Experimental results

## DyNiIn (P-62m, 9 atoms per cell, polycrystal, powder XRD)
Experimental results
cell volume V: 181.6 Å³

## MnPH6NO5 (Pmn21, 28 atoms per cell, 295 K, diffraction)
Experimental results
cell volume V: 248.1 Å³

## V (A2, Im-3m, 2 atoms per cell, 298 K)
Experimental results
cell volume V: 27.65 Å³

## BaPr2PdO5 (P4/mbm, Z = 2, diffraction)
Experimental results
cell volume V: 270.5 Å³

## MnCr2O4 (Fd-3m, Z = 8, 300 K, powder X-ray diffraction)
Experimental results
cell volume V: 601.1 Å³

## BaTi6O13 (P-1, 40 atoms per cell, diffraction)
Experimental results
cell volume V: 457.5 Å³

## LiNb3Bi4O14 (C2/c, 88 atoms per cell, 293 K, diffraction)
Experimental results
cell volume V: 1193 Å³

## EuVO4 (I41/amd, Z = 4, powder XRD)
Experimental results
cell volume V: 330.6 Å³